Simulation summary

Calculations on trigonal SrSiTeO6 in P312 with DFT (r2SCAN) yield a 1D u_rms(Sr) at 298 K of 0.083 Å, a 1D u_rms(Si) at 298 K of 0.065 Å, a 1D u_rms(Te) at 298 K of 0.058 Å and a 1D u_rms(O) at 298 K of 0.078 Å.
Calculations on a Ti atom occupying an Al lattice site in chalcopyrite AgAlTe2 (10% Ti) with DFT-PBEsol yield a net spin magnetic moment per cell of 1 μ_B and a maximum atom-resolved spin moment of 0.857 μ_B.
Calculations on wakefieldite (YVO4) with DFT-PBEsol yield a Hill shear modulus of 50.71 GPa, a modulus of elasticity (Hill average) of 135.6 GPa, an elastic tensor component C11 of 248.2 GPa, an elastic tensor component C12 of 50.75 GPa, an elastic tensor component C13 of 87.22 GPa and an elastic tensor component C33 of 316.1 GPa. In experiments on it, the Young's modulus is 133 GPa, the C11 is 244.5 GPa (zircon, 300 K, ultrasonic), the C12 is 48.9 GPa, the C13 is 81.2 GPa and the C33 is 313.7 GPa (zircon, 300 K, ultrasonic).
With DFT-PBEsol, we obtain for monoclinic PbN3Cl in P21/m (+1.6% uniaxial strain along [001]) a static εr of 36.4.
Calculations on InGa2 in Imma with DFT (r2SCAN) yield an average volume of indium atoms by Bader partitioning of 24.0 Å3 and an average volume of gallium atoms by Bader partitioning of 19.7 Å3.
Calculations on Si on Zn's site in ZnSiAsP in I212121 (in the growth that favours it most) with r2SCAN with HSE06 band edges yield an E_form at the VBM (q = +2) of -0.50 eV, an E_form at the VBM (q = +1) of 0.66 eV, an E_form at the VBM (q = 0) of 2.17 eV, an E_form at the VBM (q = -1) of 4.14 eV and an E_form at the VBM (q = -2) of 6.60 eV.
Calculations on an isolated Sb solute atom in full-Heusler Co2MnSi with DFT (r2SCAN) (remark: it replaces Si) yield an enthalpy of solution at saturation of 0.56 eV and a solute-induced volume change of 9.7 Å³ per solute atom.
With r2SCAN+rVV10, we obtain for a film of LaSe(100) (Fm-3m) on BaSe3(100) (P-421m) a minimum distance across the interface d_min of 2.81 Å and an interface dipole barrier of -2.93 eV.
Calculations on monoclinic Sc3IrC4 in C2/m with DFT (r2SCAN) yield a bulk modulus B of 202 GPa.
With r2SCAN shifted to the HSE06 gap with spin–orbit coupling, we obtain for triclinic Na6U2Mo4O21 in P-1 a n (λ = 589 nm, E at 40° to b) of 1.95, a refractive index at 589 nm in a direction 30° from the a axis of 1.97 and a refractive index (589 nm, 45° from c) of 2.02.
With r2SCAN with HSE06 band edges, we obtain for B vacancy in Na2BeB2O5 in C2/c (in the growth that favours it most) an E_form at the VBM (q = +2) of 1.15 eV, an E_form at the VBM (q = +1) of 1.46 eV, an E_form at the VBM (q = 0) of 3.92 eV, an E_form at the VBM (q = -1) of 7.10 eV, an E_form at the VBM (q = -2) of 11.29 eV and an E_form at the VBM (q = -3) of 16.23 eV.
With Boltzmann equation in r2SCAN, we obtain for cubic Ga8BiAs7 in F-43m a lattice thermal conductivity anisotropy ratio κ_max/κ_min at 300 K (BTE, r2SCAN) of 1.00, a r2SCAN BTE phonon thermal conductivity κph in the direction of poorest heat conduction at 300 K of 18.58 W/(m K), an average phonon linewidth-to-frequency ratio at 300 K from the Boltzmann transport equation with r2SCAN of 0.50 %, an orientation-averaged phonon thermal conductivity at 300 K from r²SCAN Boltzmann transport calculations of 18.58 W/(m K) and a direction-averaged κL (r2SCAN, 300 K, 20 nm grains) of 3.99 W/(m K).
With r2SCAN+rVV10, we obtain for GaAs(100) (F-43m) deposited on ZnSe(100) (F-43m), lattice match 2 a barrier height for holes going from GaAs to ZnSe of 0.45 eV. Experimentally, the interface of GaAs with ZnSe has a valence band offset of 0.96 eV (in size).
With r2SCAN+rVV10, we obtain for CuGaI4 in I-4 a main component Vzz of the EFG tensor at Cu of -0.55 ×10²¹ V/m², an asymmetry parameter η of the Cu EFG tensor of 0.00, an absolute value of the nuclear quadrupole coupling constant of copper of 2.91 MHz, a position of the highest-frequency peak in the copper NQR spectrum of 1.46 MHz, a main component Vzz of the EFG tensor at Ga of 0.26 ×10²¹ V/m² and an asymmetry parameter η of the Ga EFG tensor of 0.00.
With DFT (LDA), we obtain for a neutral Cu vacancy defect (site 1 of 2) in tetragonal Y5ScCu4 in P4/mmm (40-atom cell, from the pure elements) (remark: doubtful: it includes the strain energy of another functional's geometry) a formation energy E_f of 1.26 eV.
Calculations on tetragonal NiNbO4 in I41md with r2SCAN+U yield a μ0M of 0.18 T.
With DFT-PBEsol, we obtain for tetragonal CsKTe in P42/mmc (remark: without LO-TO splitting) an ω_max(Γ) of 107 1/cm.
With r2SCAN+rVV10, we obtain for a random solid solution of Bi2Te0.333Se2.667 in R-3m a ΔH_mix of 6.8 meV/atom, an Ω (regular solution model) of 0.114 eV per shared site, a density ρ of 7.49 g/cm^3 and an excess volume over the linear Vegard interpolation between end members of 0.2 %.
Calculations on triclinic Li2Mn2GaTe5 in P1 (double counting: fixed, kelvin: 600) with r2SCAN+DMFT at 600 K with a fixed double counting yield a magnetic-ion character at the poorer band edge in DMFT, set to 0 if gapless or if a wide band determines the gap of 0.00 %.
With DFT (r2SCAN), we obtain for tetragonal HfMn2Ni9 in P4/mmm a D(EF) with spin-orbit interaction of 0.55 per eV per atom and a cohesive energy with SOC of 4.73 eV/atom.
With MACE-MPA-0 (machine-learned potential), we obtain for A15 Ta3Au in Pm-3n (-0.5% biaxial strain in the (001) plane) a lowest zone-centre optic mode frequency (negative when imaginary) of 52.76 1/cm.
Calculations on rhombohedral YGaSe2 in R-3m with DFT (LDA) yield a volume per atom of 24.2 Å³ per atom.
Calculations on orthorhombic LiMgGaO3 in Imm2 with DFT-PBEsol yield a lowest zone-centre optic mode frequency (negative when imaginary) of 217.0 1/cm, an average ε∞ of 3.717, a directionally averaged lattice thermal conductivity κL at 300 K of 13.03 W/(m K), a direction-averaged lattice contribution to the thermal conductivity at 300 K with every element isotopically pure of 13.16 W/(m K) and an orientationally averaged refractive index in the long-wavelength limit of 1.928.
With DFT (r2SCAN), we obtain for monoclinic Sc3Ag2Zn4 in C2/m a bulk resistivity times mean free path along the axis where the product is largest of 19.3 ×10⁻¹⁶ Ω m².